Computed values

Measurements on CdI2 (P63mc) find a smallest direct gap of 3.8 eV (at an unstated temperature, by optical reflectivity, on a single crystal). Calculations on an ultrathin sheet of trigonal CdI₂ (P3̄m1) (2-layer) with rVV10 yield a calculated lowest direct bandgap of 2.289 eV.